Simulation summary

| Crystal | Symmetry | Method | Cv(50 K) [J/(mol K)] | Cv(100 K) [J/(mol K)] | Cv(200 K) [J/(mol K)] | Cv(298 K) [J/(mol K)] | Cv(600 K) [J/(mol K)] | Cv(1000 K) [J/(mol K)] | experiment |
|---|---|---|---|---|---|---|---|---|---|
| Lu2Hf2O7 | C2/m | DFT (r2SCAN) | 50 | 108 | 179 | 216 | 255 | 267 | - |
| EuBr2 | P4/n | r²SCAN+rVV10 | 42.9 | 63.6 | 71.7 | 73.5 | 74.4 | 74.7 | heat capacity = 82.4 J/(mol K) (tetragonal, 298.15 K) |
| ruthenium monosilicide (RuSi) | C2/m | DFT (r2SCAN) | 5.8 | 21.2 | 38.2 | 44.0 | 48.4 | 49.4 | - |
| potassium silver carbonate (KAgCO₃) | Ibca | DFT (r2SCAN) | 33.6 | 66.0 | 91.2 | 105.0 | 129.0 | 140.4 | - |
| Ir₃Si₂ | P-3m1 | DFT (r2SCAN) | 27.5 | 63.0 | 98.0 | 110.5 | 121.0 | 123.5 | - |
| In₂Cr₃F₈ | P-1 | r²SCAN+U+rVV10 | 86 | 164 | 248 | 283 | 313 | 320 | - |
| Lu2O2(O2) | C2/m | DFT (r2SCAN) | 19.2 | 48.6 | 94.2 | 117.0 | 139.2 | 145.8 | - |
| Rb3Al2(PO4)3 | Cmc21 | DFT (r2SCAN) | 102 | 178 | 272 | 336 | 432 | 472 | - |
| NiTe₆O₁₃ | R-3 | r²SCAN+U | 82 | 190 | 324 | 394 | 466 | 486 | - |
| Li2BaCaP2 | P-3m1 | DFT (r2SCAN) | 34.8 | 76.8 | 118.8 | 133.8 | 145.2 | 148.2 | - |
| HoCoSi₂ | Cmcm | DFT (r2SCAN) | 21.2 | 49.2 | 78.4 | 88.8 | 96.8 | 98.8 | - |
| Rb₂CoF₆ | Fm-3m | r²SCAN+U | 63.9 | 109.8 | 162.9 | 189.0 | 213.3 | 220.5 | - |
| AgCu₃F₇ | P-1 | DFT (r2SCAN) | 64 | 132 | 208 | 239 | 264 | 271 | - |
| RbSeH | P2₁/m | r²SCAN+rVV10 | 36.0 | 49.2 | 59.4 | 63.0 | 66.6 | 69.6 | RbSeH (α): heat capacity = 16.4 cal/(mol K) (298 to 420 K, constant Cp from heat content over range) |
| SrZnZr₂N₄ | Cmcm | DFT (r2SCAN) | 27.2 | 72.0 | 130.4 | 159.2 | 187.2 | 195.2 | - |
| HgBeSe₂ | I-42d | DFT (r2SCAN) | 34.8 | 58.8 | 80.4 | 89.2 | 96.8 | 98.8 | - |
| manganese dibromide (MnBr₂) | P-3m1 | r²SCAN+U+rVV10 | 32.7 | 57.3 | 69.6 | 72.3 | 74.1 | 74.7 | heat capacity = 75.3 J/(mol K) (C6, 298.15 K) |
| Ba₃MgIr₂O₉ | P-3m1 | DFT (r2SCAN) | 57 | 146 | 255 | 306 | 354 | 366 | - |
| FeGe(BO₃)₂ | P-1 | r²SCAN+U | 10 | 45 | 110 | 151 | 209 | 232 | - |
| copper zinc tin sulfide (Cu₂ZnSnS₄) | P-42c | DFT (r2SCAN) | 56.0 | 110.4 | 164.0 | 181.6 | 195.2 | 197.6 | Cu2ZnSnS4 (I-4): heat capacity = 190 J/(mol K) (polycrystal, 295 K, relaxation calorimetry) |
| V₂WO₆ | P4₂/mnm | r²SCAN+U | 17.1 | 57.6 | 128.7 | 167.4 | 207.0 | 217.8 | - |
| rhombohedral iron chlorine boracite (Fe3B7O13Cl) | - | r²SCAN+U | 31 | 103 | 228 | 326 | 487 | 552 | - |
| C₁₀H₁₆N₂O₈ | P-1 | r²SCAN+rVV10 | 79 | 158 | 256 | 335 | 540 | 691 | - |
| wurtzite indium(III) arsenide (InAs) | P6₃mc | r²SCAN+rVV10 | 18.6 | 34.0 | 44.6 | 47.4 | 49.2 | 49.6 | InAs (cubic, F-43m): heat capacity = 47.78 J/(mol K) |
| Nb₂FePtSn₂ | I-42d | DFT (r2SCAN) | 35.4 | 89.4 | 129.6 | 139.8 | 147.0 | 148.8 | - |
| Zn₂ScSbO₆ | R3 | DFT (r2SCAN) | 28 | 78 | 152 | 192 | 232 | 243 | - |
| CsCu₃S₂ | P-3m1 | r²SCAN+rVV10 | 64.2 | 97.8 | 127.2 | 138.0 | 146.4 | 148.8 | - |
| Gd₂TiO₅ | Pnma | DFT (r2SCAN) | 25.6 | 67.2 | 126.4 | 156.0 | 186.4 | 194.4 | - |
| Ra3In2O5Cl2 | I4/mmm | DFT (r2SCAN) | 89 | 173 | 242 | 268 | 290 | 296 | - |
| Cs₂Au₂SnS₄ | Fddd | r²SCAN+rVV10 | 108.0 | 153.9 | 195.3 | 209.7 | 220.5 | 223.2 | - |
| ordered Ba₀.₈Sr₀.₂O | I4/m | DFT (r2SCAN) | 16.0 | 31.6 | 43.2 | 46.6 | 49.0 | 49.6 | - |
| pyrite-type platinum diarsenide (PtAs2) | - | DFT (r2SCAN) | 14.7 | 41.4 | 63.0 | 69.0 | 73.5 | 74.4 | - |